## osbornite (TiN), double counting: fixed, kelvin: 600
PBEsol+DMFT at 600 K with a fixed double counting results
magnetic ions' share of the states at the poorer edge of the gap by DMFT, taken as 0 if there is no gap or a wide band sets it: 0.0 %
electronic heat capacity coefficient by DMFT: 2.4 mJ/(mol K²)
expt.: TiN (Fm-3m): Sommerfeld coefficient 2.5 mJ/(mol K²) (low-temperature specific heat)

## VO2 (Pbcn), double counting: following, kelvin: 600
PBEsol+DMFT at 600 K results
magnetic ions' share of the states at the poorer edge of the gap by DMFT, taken as 0 if there is no gap or a wide band sets it: 0.0 %
electronic heat capacity coefficient by DMFT: 21.9 mJ/(mol K²)

## AgCo$_{8}$S$_{8}$ (Fm-3m, no. 225), double counting: fixed, kelvin: 600
PBEsol+DMFT at 600 K with a fixed double counting results
magnetic ions' share of the states at the poorer edge of the gap by DMFT, taken as 0 if there is no gap or a wide band sets it: 0.0 %
electronic heat capacity coefficient by DMFT: 51 mJ/(mol K²)

## NiAs-type TiSb, double counting: fixed, kelvin: 600
PBEsol+DMFT at 600 K with a fixed double counting results
magnetic ions' share of the states at the poorer edge of the gap by DMFT, taken as 0 if there is no gap or a wide band sets it: 0.0 %
electronic heat capacity coefficient by DMFT: 6.6 mJ/(mol K²)

## Ni$_{4}$As$_{3}$Se$_{5}$ (R3, no. 146)
PBEsol+DMFT at 600 K with a fixed double counting results
magnetic ions' share of the states at the poorer edge of the gap by DMFT, taken as 0 if there is no gap or a wide band sets it: 0.0 %
electronic heat capacity coefficient by DMFT: 18 mJ/(mol K²)

## LiCo$_{3}$S$_{8}$ (R-3, no. 148), double counting: fixed, kelvin: 600
PBEsol+DMFT at 600 K with a fixed double counting results
magnetic ions' share of the states at the poorer edge of the gap by DMFT, taken as 0 if there is no gap or a wide band sets it: 0.0 %
electronic heat capacity coefficient by DMFT: 43 mJ/(mol K²)

## NiSbSe (P213)
PBEsol+DMFT at 600 K with a fixed double counting results
magnetic ions' share of the states at the poorer edge of the gap by DMFT, taken as 0 if there is no gap or a wide band sets it: 0.0 %
electronic heat capacity coefficient by DMFT: 4.2 mJ/(mol K²)

## cubic Laves phase CaNi$_{2}$, double counting: fixed, kelvin: 600
PBEsol+DMFT at 600 K with a fixed double counting results
magnetic ions' share of the states at the poorer edge of the gap by DMFT, taken as 0 if there is no gap or a wide band sets it: 0.0 %
electronic heat capacity coefficient by DMFT: 10.8 mJ/(mol K²)
expt.: CaNi2 (Fd-3m): Sommerfeld coefficient 18 mJ/(mol K²) (by relaxation calorimetry, on a single crystal)